Simulation summary

Crystal & Symmetry & System & Theory & Remark & Result & measured \\
\hline
Cu$_{4}$F$_{12}$Sr & #204 & - & DFT (r2SCAN) & - & heat of formation -2.2 eV per atom & - \\
germanium disulfide & #122 & positive charge carriers (holes) & r²SCAN + spin-orbit coupling & - & Seebeck coefficient S at T = 300 K and doping concentration 1e+18 cm⁻³ 648 uV/K; Seebeck coefficient S at T = 300 K and doping concentration 1e+19 cm⁻³ 453 uV/K; Seebeck coefficient S at T = 300 K and doping concentration 1e+20 cm⁻³ 278 uV/K; Seebeck coefficient S at T = 300 K and doping concentration 1e+21 cm⁻³ 143 uV/K & - \\
Ba$_{3}$GaO$_{9}$Pu$_{2}$ & #164 & - & DFT (r2SCAN) & - & μ_0M_s 0.36 T; Fermi-level spin polarization 100 % & - \\
CCuLiO$_{3}$ & #14 & nitrogen dopant on an oxygen site, Wyckoff position 4e at (0.14, -0.0, 0.32) & r²SCAN with HSE06 band edges & further charges may be stable & acceptor ionization energy (0/−1) 1.45 eV; (0/−1) CTL below the CBM 2.11 eV & - \\
Ge$_{2}$IrNi$_{3}$Si$_{2}$ & #6 & under uniaxial strain of +2.4% in the [001] direction & WC & - & DOS near E$_{F}$ (about ±0.2 eV) 0.298 states/eV per atom & - \\
AgCl$_{5}$GeK$_{2}$ & #36 & - & r²SCAN+rVV10 & - & Ge–Cl nearest-neighbor distance 2.36 Å; Ag–Cl nearest-neighbor distance 2.53 Å; K–Cl nearest-neighbor distance 3.03 Å & - \\
Cd4TeSe3 & Pmm2 & - & r²SCAN+rVV10 & - & heat of formation -0.7 eV per atom & - \\
Cu2HgSiSe4 & Pmn21 & - & DFT (r2SCAN) & - & ε$_{s}$ 15 & - \\
2H-tungsten disulfide & - & - & r²SCAN and r²SCAN+rVV10 & - & optical dielectric constant 10.5; ionic part of the relative permittivity 0.02; refractive index 3.24; birefringence Δn 1.350; R (below E$_{g}$) 0.279; electronic polarizability 9.99 Å³ per formula unit & refractive index 3.75 (at 1550 nm, in the basal plane, spectroscopic ellipsometry), size of the birefringence 1.31 (roughly, optically negative, for light of 1,550 nm, by spectroscopic ellipsometry, on exfoliated multilayer flakes); WS2 (3R, R3m): electronic permittivity 19 (in the basal plane, 298 K, derived from reflectance at 0.83 um) \\
AlF$_{6}$FrNi & #74 & - & r²SCAN+U & - & average on-site harmonic force constant for francium 33 N/m; average on-site harmonic force constant for nickel 234 N/m; average on-site harmonic force constant for aluminum 390 N/m; average on-site harmonic force constant for fluorine 142 N/m & - \\
BaLa2MgS5 & I4/mcm & +2% uniaxial strain along [110] & DFT-PBEsol & - & CBM effective mass 0.47 m_0 & - \\
AgInMgSe$_{3}$ & #8 & - & r²SCAN+rVV10 shifted to the HSE06 gap & - & calculated excess of the optical onset over the energy gap 0.18 eV; lowest photon energy with direct absorption coefficient α$_{dir}$ ≥ 10 μm⁻¹ 2.85 eV; absorption coefficient at 589 nm from direct transitions 5.0 per μm; ideal solar conversion efficiency of a 0.5 micron thick PV cell without phonon-assisted absorption 26.6 % & - \\
monoclinic NdCuS$_{2}$(001) on top of tetragonal LuVO$_{4}$(100) & - & - & r²SCAN+rVV10 with HSE06 band edges & 4f levels left out & valence-band offset (NdCuS$_{2}$ minus LuVO$_{4}$) 3.30 eV; conduction-band offset (NdCuS$_{2}$ minus LuVO$_{4}$) 0.95 eV & - \\
CaMn$_{2}$NP & #63 & - & r²SCAN and HSE06 & - & optical dielectric constant 11.3; ionic part of the relative permittivity 5.41; refractive index 3.36; birefringence Δn 0.323; R (below E$_{g}$) 0.293; electronic polarizability 13.4 Å³ per formula unit & - \\
AlFe$_{2}$Sb & #164 & - & r²SCAN+rVV10 & - & heat of formation -0.1 eV per atom & - \\
ReO3-type uranium trioxide & - & copper interstitial defect & r²SCAN with HSE06 band edges & further charges may be stable; The perfect crystal gains by a distortion that a defect or a carrier set off in another calculation, so it is probably unstable at 0 K, and these numbers are for the undistorted form & zero-phonon transition energy for hole capture by the q = +1 defect 2.02 eV; lattice reorganization energy λ (h⁺ capture, initial q = +1) 0.72 eV; average phonon energy for hole capture in charge state +1 63 meV; classical hole capture barrier from the configuration coordinate diagram (initial charge +1) 0.59 eV; emission peak energy for radiative hole capture in charge state +1 1.30 eV; spectral width of the emission at T = 300 K (h⁺ capture, initial q = +1) 0.55 eV & - \\
In$_{2}$Nb & #123 & - & DFT (r2SCAN) & - & phonon-limited in-plane resistivity ρ$_{ab}$ at 300 K 14.01 uOhm cm; c-axis electron-phonon resistivity at 300 K 88.15 uOhm cm; λ$_{ep}$ 0.276; electron mean free path λ (300 K) 10.35 nm & - \\
Fe$_{2}$MnPd & #225 & external pressure of 5 GPa & PBEsol+SOC & - & DOS near E$_{F}$ (about ±0.2 eV) 1.505 states/eV per atom; maximum site-projected spin moment 2.557 μB; maximum absolute local orbital moment 0.052 μB & - \\
Bi$_{3}$FeO$_{7}$ & #4 & - & r²SCAN+U & may be too low, without LO-TO splitting & frequency of the highest phonon mode 639 cm⁻¹ & - \\
Na$_{2}$Se$_{3}$Ti & #12 & - & DFT (r2SCAN) & - & mean Bader charge on sodium atoms 0.85 e; mean Bader charge on titanium atoms 1.79 e; mean Bader charge on selenium atoms -1.16 e & - \\
GaTi$_{5}$ & #65 & - & vdW-DF3-opt1 & - & DOS near E$_{F}$ (about ±0.2 eV) 1.301 states/eV per atom & - \\
As$_{2}$GeLa$_{6}$S$_{3}$ & #12 & - & r²SCAN+rVV10 & - & D(E$_{F}$) 0.32 per eV per atom & - \\
AsB$_{2}$P & #115 & 2/2 SL & DFT (r2SCAN) & - & reciprocal of the direction-averaged inverse hole effective mass 0.248 m_0; median of the energy distribution of optical transitions 6.205 eV & - \\
magnesium tin nitride & #8 & - & vdW-DF2 & - & lowest zone-centre optic mode frequency (negative when imaginary) 101.3 cm⁻¹ & - \\
AlInS$_{6}$Zn$_{3}$ & #146 & cell parameters taken from Zn$_{3}$InAlSe$_{6}$ & DFT-PBEsol & - & reciprocal of the direction-averaged inverse hole effective mass 0.800 m_0 & - \\
BiPd$_{15}$Sc$_{4}$ & #123 & - & DFT (r2SCAN) & - & D(E$_{F}$) 0.45 per eV per atom & - \\
Ir$_{2}$K$_{3}$O$_{9}$Y & #194 & - & DFT (r2SCAN) & - & largest spin magnetic moment in an atom-centered sphere 0.95 μB; E(best non-AM order) − E(best AM order) -77 meV per magnetic atom & - \\
ordered Rb$_{2}$Se$_{0.5}$Te$_{0.5}$ & #166 & (11$\bar{2}$0) surface plane, 5.8-Å-thick slab & N12-SX & - & calculated energy band gap 2.3 eV & - \\
C16H12Cl2O3 & Cc & - & r²SCAN+rVV10 & - & calculated minimum direct energy gap 2.91 eV & - \\
diamond cubic Si & Fd-3m & B on Si's site next to interstitial Fe & hybrid DFT (HSE06) & - & binding energy (isolated defects minus complex) for B$_\text{Si}^{-1}$ + Fe$_\text{i}^{+1}$ + h⁺ -> (B$_\text{Si}$-Fe$_\text{i}$)$^{+1}$ 0.73 eV; binding energy (isolated defects minus complex) for B$_\text{Si}^{-1}$ + Fe$_\text{i}^{+1}$ -> (B$_\text{Si}$-Fe$_\text{i}$)$^{0}$ 0.66 eV & - \\
AuRh$_{2}$S$_{4}$ & #227 & - & hybrid DFT (HSE06) & - & calculated energy band gap 0.0 eV & - \\
silver neptunyl(V) selenite & #2 & - & DFT (r2SCAN) & - & Se–O nearest-neighbor distance 1.68 Å; Np–O nearest-neighbor distance 1.85 Å; Ag–O nearest-neighbor distance 2.32 Å & - \\